| crystal | space group | observed | functional | result |
|---|---|---|---|---|
| delta-yttrium dihydride | Fm3̄m, No. 225 | - | DFT-r2SCAN | highest vibration at Γ, without the longitudinal shift 1131 cm⁻¹; lowest optical vibration 924 cm⁻¹; frequency of H in step with its own copies 1028 cm⁻¹ |
| M'-lutetium tantalate | P2/c, No. 13 | - | DFT-r2SCAN | highest vibration at Γ, without the longitudinal shift 821 cm⁻¹; strongest Raman line between 120 and 400 cm⁻¹ 284 cm⁻¹; scattering efficiency of the strongest Raman line between 120 and 400 cm⁻¹ 98.7 10⁻⁹ per cm and steradian; scattering efficiency of all the Raman lines between 120 and 400 cm⁻¹, longitudinal ones aside 280.2 10⁻⁹ per cm and steradian; share of the strongest Raman line between 120 and 400 cm⁻¹ in the area of all above 50 cm⁻¹, longitudinal ones aside 13 % |
| barium carbonate | R3m, No. 160 | BaCO3 (Pnma): highest zone-centre phonon 1520 cm⁻¹ (unpolarised Raman) | DFT-r2SCAN | highest vibration at Γ, without the longitudinal shift 1413 cm⁻¹; strongest Raman line between 120 and 400 cm⁻¹ 199 cm⁻¹; scattering efficiency of the strongest Raman line between 120 and 400 cm⁻¹ 81.2 10⁻⁹ per cm and steradian; scattering efficiency of all the Raman lines between 120 and 400 cm⁻¹, longitudinal ones aside 111.2 10⁻⁹ per cm and steradian; share of the strongest Raman line between 120 and 400 cm⁻¹ in the spectrum's area 51 % |